{"formula": "TmCu2Ge2 (I4/mmm, 10 atoms per cell, diffraction)", "source": "lab-measured", "cell volume V [Å³]": 165}
{"formula": "Tl2Mo6Te6 (P63/m, 14 atoms per cell)", "source": "lab-measured", "cell volume V [Å³]": 354}
{"formula": "Mg2Sn (cF12, Fm-3m, Z = 4)", "source": "lab-measured", "cell volume V [Å³]": 309}
{"formula": "TlCu2S2 (I4/mmm, Z = 2, diffraction)", "source": "lab-measured", "cell volume V [Å³]": 191}
{"formula": "NaTi2O4 (Pnma, 28 atoms per cell, diffraction)", "source": "lab-measured", "cell volume V [Å³]": 294}
{"formula": "Fe3PH6PbSO14 (R3m, hexagonal axes, 78 atoms per cell, diffraction)", "source": "lab-measured", "cell volume V [Å³]": 772}
{"formula": "NbSnNi2 (Fm-3m, Z = 4, experimental value quoted from Wernick 1983)", "source": "lab-measured", "cell volume V [Å³]": 236}
{"formula": "GdNiC2 (Amm2, Z = 2)", "source": "lab-measured", "cell volume V [Å³]": 100}